Simulation summary

| compound | symmetry | case | lab value | method | result |
|---|---|---|---|---|---|
| tetragonal RuMnSrAs2 | I-4m2 | (103) surface, Ru-terminated, with As beneath and, on the other side, Mn-terminated, with As beneath | - | DFT-r2SCAN | avg. surface energy γ_s 0.80 J/m2; mean tensile surface stress averaged over in-plane directions 0.3 N/m |
| rhombohedral Ge3Te4 | R-3m | - | - | r2SCAN+rVV10 | E_form 0.0 eV/atom |
| orthorhombic beryllium silicon nitride | - | at 600 K | - | DFT-r2SCAN | third- to second-order force ratio F_3/F_2 in percent at classical thermal displacements 15; four-phonon percentage of the total scattering rate of heat-carrying phonons 6; tunnelling contribution as a percentage of thermal conductivity 1 |
| B2 GaRu | - | - | formation enthalpy -70.8 kJ/mol (powder, high-temperature direct synthesis calorimetry) | optB86b-vdW | E_form -0.3 eV/atom |
| rhombohedral Al4PdLaGe2 | R-3m | - | - | DFT-r2SCAN | wavelength of the reflectance dip 390 nm; reflectance R(λ_dip) 42 % |
| ZnGa2SiAs4 | I-42m | Al on Zn's site, in the growth that favours it most | - | r2SCAN with HSE06 band edges | defect formation energy at the valence band maximum (q = +1) -0.37 eV; defect formation energy at the valence band maximum (q = 0) 1.30 eV; defect formation energy at the valence band maximum (q = -1) 3.41 eV |
| monoclinic Pt2NiGe3 | C2/m | - | - | DFT-r2SCAN | density of states at the Fermi energy including spin-orbit interaction 0.39 per eV per atom |
| NaAgCuF5 | C2/c | - | - | DFT-r2SCAN | V/N 13 Å^3/atom |
| monoclinic TlH2F10As | P21/c | - | - | r2SCAN+rVV10 | electron effective mass along a 0.51 m₀; effective mass of electrons along the crystallographic b axis 0.53 m₀; out-of-plane (⊥ ab) electron effective mass m* 5.4 m₀ |
| monoclinic AgInS2O8 | C2/m | Ag_i | - | DFT-HSE06 | ε(+1/−1) − E_v 3.16 eV; E_c − ε(+1/−1) 1.15 eV |
| orthorhombic CrRb2O3 | Cmce | - | - | Meep, on r2SCAN with the gap of HSE06 | extinction ratio of the wire-grid polariser at a wavelength of 365 nm 0.7 dB; TM transmittance of the wire-grid polarizer at 365 nm 93 % |
| tetragonal PdNi2Co | P4/mmm | - | - | DFT-r2SCAN | J_s 0.90 T; spin polarization at the Fermi level -65 % |